Calculated properties

Formula & Space group & Case & Method & Remark & Result & lab value \\
\hline
AgLaSrSe2S & Cmcm, No. 63 & V_La center, Δμ at the growth limit of lowest defect ΔHf & r²SCAN+rVV10 with HSE06 band edges & further charges may be stable & formation energy with Fermi level at valence band top (charge -3) 5.38 eV & - \\
Cu4Pt3Co & C2/m, No. 12 & - & HSE06 & - & net moment 0.31 μB/atom & - \\
Zn2CuBa2P3 & P63/mmc, No. 194 & - & r2SCAN & - & energy above hull 27 meV/atom; cohesive energy 3.47 eV/atom; density 5.17 g/cm³ & - \\
Pt5GeP & P4/mmm & - & r2SCAN & - & density 16.73 g/cm³; mean distance to the nearest neighbour 2.519 Å; lattice constant a 3.898 Å; lattice constant c 7.050 Å; mean distance from the Ge site to its 12 nearest neighbours 2.821 Å & - \\
Hf3Sr2O8 & C2/m, No. 12 & V_Hf center, 4h position, fractional coordinates 0, 0.26, 0.5, optimal growth conditions for forming this defect & r²SCAN with HSE06 band edges & - & formation energy with Fermi level at valence band top (charge +3) 3.19 eV; formation energy with Fermi level at valence band top (charge +2) 3.80 eV; formation energy with Fermi level at valence band top (charge +1) 4.98 eV; formation energy with Fermi level at valence band top (charge 0) 6.29 eV; formation energy with Fermi level at valence band top (charge -1) 7.79 eV & - \\
ZrTeS2 & Pm, No. 6 & +3% (001) biaxial strain & rev-vdW-DF2 & - & density of states within about 0.2 eV of the Fermi level 0.112 states/eV per atom; energy relative to the unstrained cell 11.19 meV/atom; mean in-plane stress, positive in tension 1.913 GPa & - \\
Sb2S2Se & R-3m, No. 166 & -1.5% (0001) biaxial strain & r²SCAN+rVV10 & - & calculated smallest direct gap 0.664 eV & Sb2S2Se (alloy, Pnma): band gap = 1.42 eV (film, optical transmission) \\
La2Co2Si & C2/c & - & r2SCAN & - & mean Bader basin volume (La) 22.3 Å³; mean Bader basin volume (Co) 17.1 Å³; mean Bader basin volume (Si) 19.4 Å³ & - \\
La3Ta2N5S2 & I4/mmm & - & r2SCAN & - & cohesive energy with spin-orbit coupling 6.58 eV/atom & - \\
Ni2Hf3Sc & Fd-3m, No. 227 & - & r2SCAN & - & bulk modulus 111 GPa & - \\
TiWHf2O8 & Imm2, No. 44 & - & PBEsol & - & density of states within about 0.4 eV of the Fermi level 0.361 states/eV per atom; spin polarisation near the Fermi level 46.43 %; shear modulus (Hill average) 95.42 GPa; Young's modulus (Hill average) 251.3 GPa; largest spin moment on one atom 0.721 μB; Poisson's ratio (Hill average) 0.317 & - \\
C3H3N7O3 & P-1 & - & r²SCAN+rVV10 & - & elastic constant (C44) 4.2 GPa; elastic constant (C55) 20.7 GPa; elastic constant (C66) 5.1 GPa; elastic constant (C14) -2.3 GPa; elastic constant (C15) -0.7 GPa; elastic constant (C16) 0.2 GPa & - \\
Mo2WSe6 & P3m1, No. 156 & - & r²SCAN+rVV10 shifted to the HSE06 gap & - & calculated onset above band gap 0.36 eV; onset of direct absorption at 10 per μm 2.00 eV; direct absorption at 589 nm 13 per μm; efficiency of an ideal solar cell 0.5 μm thick by direct absorption 21.1 % & - \\
NiV4S8 & C2/m & - & r2SCAN & - & hydrostatic bulk modulus 65.3 GPa & - \\
rubidium disulfide & P-62m, No. 189 & - & HSE06 & - & electronic permittivity 2.92; refractive index 1.71; birefringence 0.163; reflectance below the gap 0.068; electronic polarisability 12.6 Å³ per formula unit & - \\
Cs2RbRh3F12 & R-3m & - & r2SCAN & - & electrons per atom (filled shells, Cs 5p) 6.0; band centre from the valence band top (filled shells, Cs 5p) -6.59 eV; electrons per atom (filled shells, Rb 4p) 6.0; band centre from the valence band top (filled shells, Rb 4p) -8.77 eV; electrons per atom (filled shells, Rh 4d) 7.1; band centre from the valence band top (filled shells, Rh 4d) -2.09 eV & - \\
CrRuPt2 & P4/mmm & - & r²SCAN + spin-orbit coupling & - & spin magnetisation 0.33 T & - \\
CuTaO3F & P-1 & at 600 K & r2SCAN & - & cubic forces at classical thermal displacements percent of harmonic 21; four phonon percent of heat carrying phonons scattering 14; tunnelling percent of conductivity 13 & - \\
Sc4IrPd2Zn & R-3m & - & r2SCAN & - & shear modulus 46.3 GPa; Young's modulus 123 GPa; Poisson ratio 0.33; density 7.62 g/cm³; hydrostatic bulk modulus 119 GPa; universal anisotropy index 0.05 & - \\
La3Au3Bi2SbH3 & R3 & - & vdW-DF2 & - & energy of formation -0.60 eV/atom & - \\
CuYP2 & P4/nmm, No. 129 & - & r2SCAN & has imaginary modes; without LO-TO splitting & top optical phonon 314 cm-1 & - \\
Mn5O9F & P1, No. 1 & - & r²SCAN+U+rVV10 & - & Curie Weiss temperature 129 K & - \\
molybdenum ditelluride & R3m, No. 160 & - & a thermal average over PBEsol's bands (fitted to HSE06's, with spin-orbit coupling) & - & holes' conductivity mass on HSE06's bands 1.239 mₑ & - \\
InPdRhLa & P-3m1, No. 164 & - & r2SCAN & - & absorption of a small sphere in water (400 to 700 nm) 20 μm²/μm³; absorption of a small sphere in water (700 to 1350 nm) 6.0 μm²/μm³ & - \\